Calculated properties

We ran DFT-HSE06 on Be2CuBS4 (space group Pmn21, no. 31) and found that its lattice contribution to the thermal conductivity at room temperature, maximum over all directions (Boltzmann transport, HSE06) is 19.24 W m-1 K-1.
We ran DFT-HSE06 on the gadolinium chloride Gd2Cl3 (space group C2/m, no. 12) (temperature: 300) (remark: without scattering by spins) and found that its lattice contribution to the thermal conductivity at room temperature, maximum over all directions (Boltzmann transport, HSE06) is 4.85 W m-1 K-1, its isotropic average of κ_l at room temperature in the absence of isotopic disorder (HSE06 Boltzmann transport calculation) is 2.79 W m-1 K-1, its 300 K lattice thermal conductivity (LTC) along a from the Peierls–Boltzmann equation using HSE06 is 0.98 W m-1 K-1, its bb component of the lattice thermal conductivity tensor at room temperature (BTE with HSE06 force constants) is 4.85 W m-1 K-1 and its lattice thermal cond. κ_latt ∥ c (T = 300 K, HSE06, Boltzmann eq.) is 1.57 W m-1 K-1.
We ran DFT-HSE06 on stannite GaZn2CuS4 and found that its lattice contribution to the thermal conductivity at room temperature, maximum over all directions (Boltzmann transport, HSE06) is 15.52 W m-1 K-1 and its κ_L enhancement of the isotopically pure crystal over natural abundance at room temperature in HSE06 is 1.4 %.
When the gallium selenide GaSe (space group P-6m2, no. 187) (temperature: 300) is calculated with HSE06+D3, the lattice contribution to the thermal conductivity at room temperature, maximum over all directions (Boltzmann transport, HSE06) is 24.02 W m-1 K-1, the isotropic average of κ_l at room temperature in the absence of isotopic disorder (HSE06 Boltzmann transport calculation) is 17.78 W m-1 K-1, the τ_4ph⁻¹/τ_tot⁻¹ for heat-carrying phonons at room temperature (HSE06, Boltzmann equation) is 9.4 %, the phonon mean free path at which the normalized cumulative κ_L reaches 0.5 (BTE with HSE06, T = 300 K) is 126.6 nm, the 300 K lattice thermal conductivity (LTC) along a from the Peierls–Boltzmann equation using HSE06 is 24.02 W m-1 K-1 and the bb component of the lattice thermal conductivity tensor at room temperature (BTE with HSE06 force constants) is 24.02 W m-1 K-1. Measurements on GaSe (P-6m2) find a thermal conductivity of 16.2 W/(m K) (single crystal, in the basal plane, 300 K, read from curves of Guseinov & Rasulov 1966).